According to r2SCAN with HSE06 band edges, a Si-site vacancy (V(Si)) in pectolite (Ca₂HNaO₉Si₃) (most favourable growth environment for this defect, position 2i, (x, y, z) = (0.15, 0.55, 0.78)) has an energy of formation for net charge -4 with the electron chemical potential at the VBM of 19.27 eV. At the r2SCAN meta-GGA level, Co₂ScTi₃ [Pmc2₁] shows a TN of 141 K and a mean-field transition temperature TMF of 224 K. According to r2SCAN meta-GGA, Y5Mg [P4/mmm] has a magnetic moment per atom of 0.00 μB/atom. According to rVV10, CH7N7O4 [Pc] (-0.75% biaxial strain in the (001) plane) has a volume of 9.0 Å3/atom. Experiment gives unstrained CH7N7O4 (Pc) a volume of 9.59 Å³/atom (293 K, diffraction). According to r2SCAN+rVV10, RbBr6Cl [P1] has a volume of 35.9 Å3/atom. At the r2SCAN+rVV10 level, ordered Sc₂Te₂.₅Se₀.₅ [C2/m] shows a plasma frequency of 1.40 eV, a Fermi velocity vF (rms) of 3.47 ×10⁵ m/s, a product of resistivity and mean free path of 92.6 ×10⁻¹⁶ Ω m², a lowest free-carrier plasma energy of 1.09 eV, a ħω_p (max) of 1.67 eV and a ρλ product along the best axis of 69.5 ×10⁻¹⁶ Ω m². According to GGA-PBEsol, Ba2NdSbO6 [R-3] has an energy to promote an f electron to empty band states (Hubbard-I limit) of 6.5 eV. At the r2SCAN+rVV10 level, Ba2SrTi2O7 [I4/mmm] shows a volume of 13.7 Å3/atom. According to r2SCAN meta-GGA, HfZnZr [Fmmm] has a 450 nm reflectance of 56 %, a 550 nm reflectance of 57 %, a 633 nm reflectance of 61 % and a 650 nm reflectance of 61 %. At the r2SCAN meta-GGA level, La2CuAl7 [P4mm] shows an Al 3p orbital occupancy per atom of 2.1 and a barycentre of the filled part of the Al 3p band referenced to the Fermi energy of -3.33 eV. According to r2SCAN+U, MgCo2V2O8 [C2/m] has a ΔE to next VB (same spin) of 0.06 eV. According to r2SCAN meta-GGA, In₂SnTi [P4/mmm] (remark: the magnetic order is undecided) has a maximum local magnetic moment of 0.42 μB, a magnetization of 0.00 T, a magnitude of the spin polarization at the Fermi level of 0.00 % and a ferromagnetic stabilization energy relative to the lowest competing magnetic order of -3 meV per magnetic atom. At the PBEsol+DMFT at 600 K with a fixed double counting level, VZn₂ [P6/mmm] shows a magnetic-ion contribution to the states at the poorer edge of the DMFT gap (0 if there is no gap or a wide band sets it) of 0.00 %. According to MEAM (force field), AlCo₇ [Fm-3m] (uniaxial strain ε = -1.5% along [001]) has a minimum optical phonon frequency ω_min at the Γ point (imaginary modes negative) of -82.02 1/cm. According to r2SCAN+rVV10, the B-type pentoxide-structured Nb₂O₅(110)–Ni(111) interface (remark: this method failed a lab check: a work of adhesion's change between two substrates) has an ideal work of separation of 1.36 J m-2, a W_adh (upper limit 2 × metal surface energy) of 1.36 J m-2 and a Young's contact angle of 117 degrees. According to HSE06 hybrid DFT, ZnS [R3m] has a unit cell dimension a of 3.835 Å, a lattice parameter c of 37.63 Å, a mass per unit volume of 4.051 g/cm^3, an average nearest-neighbour interatomic distance of 2.349 Å, a shortest S nearest-neighbour distance of 2.348 Å and a maximum distance from S to its first-shell neighbors of 2.353 Å. In the lab, it shows a = 3.82, c = 37.44 Å (12R). In the lab, ZnS (phase not stated) shows a density of 4 g/cm³ (powder, typical pigment grade). According to r2SCAN meta-GGA, LiCa3RuO6 [R-3c] has a ΔE to next VB (same spin) of 0.00 eV. According to r2SCAN+U+rVV10, SrCo2Cl6 [C2/c] has an avg. spin mag. moment per Co (own + induced) of 3 μB. At the GGA-PBEsol level, RuB₂ (ruthenium diboride) [Pmmn] (ε_biax = +1% in the (100) plane) shows a theoretical energy band gap of 0.00 eV. Measurements on unstrained RuB2 (Pmmn) find a band gap of 0 eV (a metal, no gap). At the HSE06 hybrid DFT level, an Al interstitial (Alᵢ) in Al₀.₄O₀.₆ glass (site-averaged) (remark: this method missed its lab check; a learned potential made the glass; only 2 of 6 sites gave a value) shows a +2 → +1 charge transition level above the valence band top, atoms fixed in the relaxed structure of charge state +2 of 4.80 eV and an EC − Et, vertical transition +2 → +1 of 0.80 eV. According to r2SCAN with HSE06 band edges, a substitutional Si impurity at the N site (Si(N)) in gamma-tin nitride (in equilibrium with the host's decomposition products) (remark: further charges may be stable) has an energy of formation for net charge +3 with the electron chemical potential at the VBM of 2.10 eV, an energy of formation for net charge +2 with the electron chemical potential at the VBM of 3.67 eV, an energy of formation for net charge +1 with the electron chemical potential at the VBM of 5.27 eV and an energy of formation for net charge 0 with the electron chemical potential at the VBM of 6.90 eV. According to HSE06 hybrid DFT, Fe₈Mn₂O₂₅P₅ [C2/c] has a mean AM spin splitting at the HSE06 level of 0.249 eV. According to r2SCAN with HSE06 band edges, the α-Ga₂O₃(0001)/TiB₂ interface (remark: this method failed its lab check) has a barrier height ΦBn of -0.42 eV and a barrier height ΦBp of 5.04 eV. According to r2SCAN+SOC, a substitutional vanadium impurity at the Mo site (11-fold site) in Al₈Mo₃ [C2/m] (1/9 substitution) has an electronic density of states near the Fermi level (within about 0.4 eV) of 0.256 states/eV per atom. At the PBEsol + SOC level, NiAs-type PtSn [P6₃/mmc] shows an a-axis plasma energy of 7.7 eV and a ħω_p,c of 5.4 eV. At the HSE06 hybrid DFT level, the tetragonal ZnGeAs₂(110)/cubic GaAs(110) heterointerface (remark: not checked against measurements) shows a valence-band offset (ZnGeAs₂ minus GaAs) of 0.10 eV and a conduction-band offset (ZnGeAs₂ minus GaAs) of -0.20 eV. According to r2SCAN meta-GGA, AsGa₂S₃Sc [Cm] (remark: doubtful) has an average ε∞ of 6.242 and an isotropically averaged refractive index n(λ → ∞) of 2.498. At the r2SCAN+rVV10 level, In₄SbTe₃ [I4/mmm] shows an absorption cross section per particle volume (C_abs/V) for a small sphere immersed in water, 400 to 700 nm of 12 μm²/μm³ and an absorption cross section per particle volume (C_abs/V) for a small sphere immersed in water, 700 to 1350 nm of 9.8 μm²/μm³. At the DD-RSH-CAM level, interstitial Zr in Sr2Zr3O8 [C2/m] shows a charge-state transition level (4+/3+) referenced to the VBM of 4.94 eV, a charge-state transition level (4+/3+) under the CBM of 2.26 eV, a charge-state transition level (+/0) referenced to the VBM of 6.11 eV, a charge-state transition level (+/0) under the CBM of 1.09 eV, a charge-state transition level (0/−) referenced to the VBM of 6.48 eV and a charge-state transition level (0/−) under the CBM of 0.72 eV. According to DFT-LDA, V2Pt3Zn [P4/mmm] has a minimum optical phonon frequency ω_min at the Γ point (imaginary modes negative) of 69.84 1/cm. According to r2SCAN meta-GGA, CoFeNiPt [Pmmm] has a 450 nm reflectance of 65 %, a 550 nm reflectance of 64 %, a 633 nm reflectance of 65 % and a 650 nm reflectance of 64 %. At the r2SCAN + SOC level, LaTaVGe2 [I-4m2] shows a m_orb(V) for M ∥ [110] of -0.056 μB, a m_orb(Ta) for M ∥ [1 −1 0] of 0.018 μB and a m_orb(V) for M ∥ [1 −1 0] of -0.058 μB.